DFT results

compound & symmetry & system & theory & remark & result & measured \\
\hline
tetragonal ZrSiO$_4$ & I4$_1$/amd, tetragonal & phosphorus-lanthanum pair (P$_\text{Si}$–La$_\text{Zr}$) & HSE06 & - & E$_{bind}$ for Fermi level at the valence band maximum (positive means attraction) 0.12 eV; E$_{bind}$ for Fermi level in the middle of the gap (positive means attraction) 0.49 eV; E$_{bind}$ for neutral pair from neutral constituents (positive means attraction) 5.97 eV & - \\
RuSi4P4 & P1 & - & HSE06 & - & calculated minimum direct energy gap 2.43 eV; calculated E$_g$^SOC 2.21 eV & band gap 1.9 eV (powder, diffuse reflectance) \\
monoclinic KBa$_5$BiZn$_3$Ge$_5$O$_{21}$ & P2$_1$, monoclinic & - & r2SCAN & - & bulk modulus 71 GPa & - \\
rhombohedral lithium lanthanum iron oxide (LiLa$_2$FeO$_6$) & R$\bar{3}$, rhombohedral & germanium-on-iron substitution (Ge$_\text{Fe}$), 1 out of 4 & N12 & not the ground state & ΔE$_{sub}$ -0.78 eV & - \\
monoclinic MnPd$_2$Au$_6$ intermetallic & C2/m, monoclinic & - & r2SCAN & - & modulus of the palladium nuclear quadrupole coupling e²Qq/h 43.9 MHz; highest NQR transition frequency for Pd 13.1 MHz & - \\
tetragonal Cs$_2$NbSCl$_5$ & I4mm, tetragonal & - & r2SCAN+rVV10 & - & V$_{zz}$ at the Cs nucleus -2.40 ×10²¹ V/m²; η of the EFG at Cs 0.13; modulus of the cesium nuclear quadrupole coupling e²Qq/h 0.199 MHz; highest NQR transition frequency for Cs 0.043 MHz; V$_{zz}$ at the Nb nucleus -9.77 ×10²¹ V/m²; η of the EFG at Nb 0.00 & - \\
MoAl4 & Cm & - & isotropic Eliashberg theory in r2SCAN & - & r2SCAN-based isotropic Migdal–Eliashberg critical temperature corrected for spin-orbit interaction where applicable 0.6 K & - \\
monoclinic scandium protactinium sulfide (Sc$_3$PaS$_6$) & P2$_1$/m, monoclinic & - & r2SCAN & - & size of the spin moment per protactinium atom with spin-orbit interaction included 0.89 μB; total spin mag. moment incl. SO coupling 1.22 μB per formula unit & - \\
Mg2ScCr3Se8 & R-3m & - & r2SCAN & - & number of 3d electrons per scandium atom in filled states 1.6; number of 3d electrons per chromium atom in filled states 4.7; barycentre of the filled part of the Cr 3d band referenced to the valence band edge E$_v$ -1.97 eV; number of 4p electrons per selenium atom in filled states 4.9; barycentre of the filled part of the Se 4p band referenced to the valence band edge E$_v$ -2.44 eV & - \\
tetragonal zirconium ruthenium germanide (Zr$_2$RuGe$_2$) & P4/mbm, tetragonal & under uniaxial strain of +1% in the [110] direction, other dimensions fixed & r2SCAN+SOC & - & DOS within ~0.2 eV of E$_F$ 0.315 states/eV per atom; E$_{strain}$ 1.682 meV per atom; uniaxial stress σ (positive in tension) 3.064 GPa & - \\
monoclinic C$_{16}$H$_{13}$ClN$_2$O$_3$ & Cc, monoclinic & - & r2SCAN+rVV10 shifted to the HSE06 gap & - & refractive index in the long-wavelength limit 1.93; clamped-ion dielectric permittivity ε(∞) 3.71; n(589 nm) 2.07; zero-frequency electronic birefringence Δn(0) 0.079; Δn at 589 nm 0.185; Abbe number (ν$_d$) 7.0 & - \\
TlPb2InF8 & P2/m & - & HSE06 & - & calculated minimum direct energy gap 4.47 eV; calculated E$_g$^SOC 4.17 eV; calculated direct gap E$_g$,dir with spin-orbit coupling included 4.24 eV & - \\
rhombohedral MgIn$_2$Se$_2$S$_2$ & R$\bar{3}$m, rhombohedral & electrons in the conduction band & HSE06 + SOC & - & thermopower S with 1e+18 carriers/cm³ at 600 K -361 uV/K; thermopower S with 1e+19 carriers/cm³ at 600 K -176 uV/K; thermopower S with 1e+20 carriers/cm³ at 600 K -55 uV/K & - \\
trigonal Ru$_2$RhAl$_3$ intermetallic & P$\bar{3}$m1, trigonal & - & LDA & doubtful: it includes the strain energy of another functional's geometry & E$_f$ -0.80 eV/atom & - \\
Hf(BH4)4 & P-43m & - & r2SCAN+rVV10 & - & shear modulus G 5.2 GPa; elastic modulus (E) 12.9 GPa; Poisson ratio (ν) 0.24; ρ 2.09 g cm⁻³; bulk modulus −V(∂P/∂V) 8.2 GPa; universal anisotropy index A^U 0.47 & density 1.85 g/cm³ \\
Sc3GaO & Pm-3m & - & BEEF-vdW & without LO-TO splitting & highest optical phonon frequency at Γ 501 1/cm & - \\